Mg$_2$NiRh intermetallic (space group Fm$\bar{3}$m, #225) by r2SCAN -> imaginary part of the interband dielectric function at 0.5 eV 21, imaginary part of the interband dielectric function at 0.75 eV 28, imaginary part of the interband dielectric function at 1 eV 32, imaginary part of the interband dielectric function at 1.25 eV 29, imaginary part of the interband dielectric function at 1.5 eV 24, imaginary part of the interband dielectric function at 2 eV 15
SrGaGeH (space group P3m1, #156), at 600 K by r2SCAN -> lattice contribution to the thermal conductivity parallel to a 4.6 W/(m K), LTC along the b-axis 4.6 W/(m K), lattice thermal conductivity along the c axis 2.8 W/(m K)
calcium iron lead carbide (Ca$_2$Fe$_2$Pb$_2$C) (space group C2/m, #12), -4.5% biaxial strain in the (001) plane, other dimensions held by PET-OMAD-S (machine-learned potential) -> strain-induced change in total energy 34.71 meV atom⁻¹, ⟨σ$_∥$⟩ (tension positive) -6.896 GPa
4H-carborundum, substitutional beryllium on the silicon site complexed with substitutional arsenic on the silicon site by HSE06 -> total spin moment for q = 0 1 μ_B, total spin moment for q = -1 0 μ_B
ordered Cd$_{0.2}$Zn$_{0.8}$Te (space group I$\bar{4}$, #82), temperature: 300 by Boltzmann equation in r²SCAN -> lattice thermal conductivity (κ$_{xx}$ + κ$_{yy}$ + κ$_{zz}$)/3 at room temperature (r2SCAN, BTE) 8.20 W/(m K), r2SCAN BTE phonon thermal conductivity κ$_{ph}$ in the direction of poorest heat conduction at room temperature 7.94 W/(m K), highest-to-lowest directional ratio of lattice thermal conductivity κ$_l$ at room temperature obtained by solving the BTE with r2SCAN force constants 1.05, mean phonon Γ/ω at room temperature (r2SCAN BTE) 1.08 %, coherence fraction κ$_C$/(κ$_P$ + κ$_C$) at room temperature from r2SCAN BTE calculations 1.37 %
β-gallium(III) nitride, -1.5% uniaxial strain along [111] by Tersoff (force field) -> volume per atom 11 Å³ per atom [measured: unstrained GaN (P63mc): volume 11.52 Å³/atom (diffraction)]
Be$_4$TeO$_7$ (space group F$\bar{4}$3m, #216) by PET-OMat-S+D3(BJ) (machine-learned potential) -> volume per atom 9 Å³ per atom [measured: volume 9.06 Å³/atom (diffraction)]
ordered Cs$_{0.75}$Rb$_{1.25}$Se (space group Pm, #6) by PBEsol -> volume per atom 40 Å³ per atom
Si-H-N glass (37 at.% H and 8 at.% N, balance Si, 2.264 g/cm3) by r²SCAN+rVV10 (remark: a learned potential made the glass) -> mean Z*_H -0.57 e, mean Z*_N -3.04 e, mean Z*_Si 0.83 e
orthorhombic ZrSi (001) deposited on pyrochlore Lu$_2$Sn$_2$O$_7$ (110) by r²SCAN+rVV10 -> smallest cross-interface atomic separation 2.01 Å, interface dipole Δ 0.61 eV
Rh2InSi (space group P4/mmm) by PBEsol -> N(E) within ~0.4 eV of E$_F$ 0.335 states/eV per atom
PdAg2Zn3 (space group P4/mmm) by r2SCAN -> formation enthalpy -0.2 eV/atom
Co2Al9 (space group P21/c) by r2SCAN -> √⟨u²⟩ per Cartesian component for Co at 298 K 0.061 Å, √⟨u²⟩ per Cartesian component for Al at 298 K 0.084 Å
zirconium tin oxide (ZrSnO$_4$) (space group P2/c, #13) by r²SCAN0 -> computed band gap 6.6 eV
Sc$_8$Ga$_2$Bi intermetallic (space group C2/m, #12) by r2SCAN -> nearest-neighbour bond length d(Sc–Ga) 2.81 Å, nearest-neighbour bond length d(Sc–Bi) 3.12 Å
hafnium copper silicide (Hf$_3$CuSi$_3$) (space group C2/m, #12) by r2SCAN -> ρλ along the worst axis 27.1 ×10⁻¹⁶ Ω m²
zirconium niobium tin telluride (ZrNbSn$_2$Te$_8$) (space group Pm, #6) by MS0 (remark: doubtful: it includes the strain energy of another functional's geometry) -> formation enthalpy -0.3 eV/atom
CuAgIn2Se2Te2 (space group P1) by PET-OMat-S (machine-learned potential) (remark: without LO-TO splitting) -> highest-frequency Γ mode without LO–TO splitting 186 cm⁻¹
lanthanum rhodium germanide (LaRh$_6$Ge$_4$) (space group P$\bar{6}$m2, #187) by r2SCAN -> plasma energy ħω_p 3.1 eV, root-mean-square Fermi velocity 0.41 ×10⁶ m/s, electron–phonon coupling-weighted log-average phonon energy ħω_log 17 meV, root-mean-square phonon energy ħω_2 weighted by electron–phonon coupling 19 meV, EPC constant λ × second moment of the phonon energy ⟨ω²⟩ 94 meV², phonon energy at 50% of the integrated e-ph coupling strength λ 18 meV
Rb3ErY2Se6 (space group C2/m) by r²SCAN+rVV10 -> nearest-neighbour bond length d(Er–Se) 2.86 Å, nearest-neighbour bond length d(Y–Se) 2.88 Å, nearest-neighbour bond length d(Rb–Se) 3.39 Å
In2PaNbO8 (space group Cmmm) by r2SCAN -> splitting of the top two valence bands 0.00 eV
ordered Sr$_{0.25}$Ca$_{0.75}$Po (space group Pm$\bar{3}$m, #221) by PET-MAD-S 1.6 (machine-learned potential) -> frequency of the lowest Γ-point optical mode (negative values denote imaginary frequencies) 42.52 cm⁻¹
Ba16AgHf3O24 (space group P-1), (01-1) surface by r2SCAN -> surface energy per unit area 0.7 J m⁻²
HfCu$_2$Zn$_3$ intermetallic (space group P6$_3$/mmc, #194) by r2SCAN -> ρλ along the worst axis 19.4 ×10⁻¹⁶ Ω m²
BaLaSn$_2$ intermetallic (space group Cmcm, #63) by r2SCAN -> d ln μ/d ln V of the magnetic moment μ 1.08, hydrostatic bulk modulus 39.3 GPa
barium silver magnesium fluoride (BaAgMgF$_6$) (space group C2/m, #12) by r2SCAN -> second-order elastic constant C$_{11}$ 104 GPa, second-order elastic constant C$_{12}$ 50.8 GPa, second-order elastic constant C$_{13}$ 38.5 GPa, second-order elastic constant C$_{22}$ 120 GPa, second-order elastic constant C$_{23}$ 47.7 GPa, second-order elastic constant C$_{33}$ 51.9 GPa
WRhNi$_6$ intermetallic (space group I4/mmm, #139) by PBEsol+DMFT -> maximum PM-phase persistent d-shell moment 0.289 μ_B, largest equal-time local magnetic moment of any d shell 1.235 μ_B, quasiparticle mass enhancement 1.829
VW$_2$Mo$_5$ intermetallic (space group I4/mmm, #139) by r2SCAN -> shear modulus 129 GPa, E-modulus 334 GPa, ν 0.30, mass density 12.1 g/cm³, hydrostatic bulk modulus 277 GPa, universal elastic anisotropy (A$_U$) 0.17
Ca$_2$CmNbO$_6$ (space group Pc, #7) by r2SCAN -> computed smallest direct gap 3.55 eV
GdPdCd intermetallic (space group P$\bar{6}$2m, #189) by r2SCAN -> spontaneous magnetization 1.33 T, spin polarization at the Fermi level 18 % [measured: saturation moment per atom 2.433 μB (4.2 K, magnetization at 5 T)]
lithium manganese titanium oxide (Li$_4$MnTiO$_6$) (space group C2, #5) by r²SCAN+U -> CBM effective mass 4.30 mₑ
Hf$_{0.49}$Al$_{0.4}$Zn$_{0.11}$O$_{1.69}$ glass by r²SCAN+rVV10 (remark: a learned potential made the glass; this method failed its lab check; its conductivities tend to be low) -> κ$_{AF}$ at 600 K 1.04 W/(m K)